DFT results

1. B1 Ni3 Sr1 in Imma, No. 74: DFT-r2SCAN average Bader charge of Sr 1.34 e, average Bader charge of Ni -0.31 e, average Bader charge of B -0.40 e
2. Cl6 In1 K2 Tl3 in C2/m, No. 12: r²SCAN+rVV10 In quadrupolar coupling constant CQ (absolute value) 15.8 MHz, frequency of the uppermost In NQR line 2.60 MHz
3. B33 TiNi in Cmcm: DFT-r2SCAN bulk modulus K 168 GPa; vs experiment: TiNi (phase not stated): bulk modulus 140 GPa
4. HfZrTi2Cr2Ru2 in P-4m2: DFT-PBEsol C13 107.5 GPa, C33 300.8 GPa, C44 61.79 GPa, maximum atom-resolved spin moment 1.545 μ_B, Hill-averaged Poisson ratio 0.313, speed of sound (longitudinal, polycrystalline) 5.439 km/s
5. Eu1 I8 Sn3 in R-3m, No. 166: r²SCAN+rVV10 volume per atom 41.3 Å³/atom
6. Si1 W1 in P4/nmm, No. 129, ε = +2% along [100], all other strain components zero: DFT-PBEsol lowest q = 0 optical phonon frequency ν_opt (minus sign if imaginary) 165.1 cm^-1
7. ordered LaRh2Ga1.5Al0.5 in P-4m2, No. 115: DFT-r2SCAN Al quadrupolar coupling constant CQ (absolute value) 1.06 MHz, frequency of the uppermost Al NQR line 0.319 MHz
8. C34H38N4O2 in P-1, No. 2: r²SCAN+rVV10 convex hull distance ΔE_hull 186 meV atom⁻¹, cohesive energy (E_coh) 4.88 eV atom⁻¹, ρ 1.33 g/cm³
9. Br1 Eu1 O1 in P4/nmm, No. 129: r²SCAN+rVV10 spin polarization of the current 100 %
10. R-3 ZnPtF6(01-12) on I-42d CuInSe2(101): r²SCAN+rVV10 ideal work of separation (W_sep) 0.395 J m-2, minimum interfacial distance 2.25 Å, interface dipole potential step ΔV 1.57 eV
11. RbWF6 in R-3, on the lattice of RbCrF6: DFT-PBEsol (remark: doubtful: the cells may be in different spin or electronic states, so their differences needn't come from the stated change) lowest q = 0 optical phonon frequency ν_opt (minus sign if imaginary) 71.58 cm^-1
12. Bi1 F1 S1 in Pnma, No. 62: r²SCAN+rVV10 depth of the monolayer valence band maximum below the vacuum level 5.93 eV, E_vac − E_CBM (monolayer) 3.22 eV, layer thickness between outermost atomic planes 3.00 Å, interlayer d-spacing of the bulk 4.27 Å, shortest interlayer contact 3.19 Å
13. Ag1 Ba1 S3 Y1 in Cmcm, No. 63, T = 300 K: DFT-r2SCAN lattice thermal conductivity along the a axis within a single 100 nm grain 2.2 W/mK, grain-interior phonon thermal conductivity parallel to b at 100 nm grain size 0.86 W/mK, c-axis lattice thermal conductivity of a single 100 nm grain 1.3 W/mK
14. Na2HgMnCl6 in R3, spins alternating (10-11) planes: DFT-PBEsol volume per atom 23.5 Å³/atom
15. alpha-quartz SiO2 in P3121: DFT-r2SCAN (remark: doubtful: it includes the strain energy of another functional's geometry) ΔEf -2.94 eV atom⁻¹; vs experiment: formation enthalpy -910.6 kJ/mol (298.15 K, CODATA key value)
16. Cu1 Nd1 O3(010) surface in Pnma, No. 62: r²SCAN+U (remark: 4f levels left out) VBM depth below vacuum 5.64 eV